First-principles data

Within r²SCAN with independent particles and HSE06's gap, where absorption reaches 1 per μm, ThTe2Br2 (P-1) (gap: HSE06, wavelength: 589, thickness: 500) (remark: by direct transitions alone, 0.11 eV above the indirect gap) is found to have a photon energy at which absorption reaches 1 per μm of 1.89 eV.

Within DFT-PBE, CaPt2B (P6222) is found to have a density of 11.06 g/cm³, an energy above competing phases of -5 meV/atom, a cohesive energy of 5.60 eV/atom and a states at Fermi level of 0.45 per eV per atom.

PdAuInSb (P3m1, trigonal) was studied in DFT-PBEsol, where its density equals 10.70 g/cm³, its mean distance to the nearest neighbour equals 2.745 Å, its lattice constant a equals 4.163 Å, its lattice constant c equals 5.583 Å and its mean distance from the In site to its 6 nearest neighbours equals 2.780 Å.

Within DFT-PBEsol, MgNi2Sn (Fm-3m) is found to have a formation energy of -0.29 eV/atom.

Within DFT-PBEsol, Ba2AsCl (R-3m, rhombohedral) is found to have a volume of 35.1 Å³/atom.

LaAuCd2 (Cmcm) was studied in DFT-r2SCAN, where its net magnetic moment equals 0.00 μB/atom.

Experimentally, HfSiO4 (I41/amd) has a volume of 10.73 Å³/atom (diffraction). Within DFT-PBEsol, scheelite-type HfSiO4 (I41/a) is found to have a volume of 9.6 Å³/atom.

SnSi2 (I-4m2, tetragonal) (+0.8% isotropic strain within the (110) plane) was studied in DFT-PBEsol, where its lowest optical phonon at the zone centre (negative if imaginary) equals 61.54 cm⁻¹.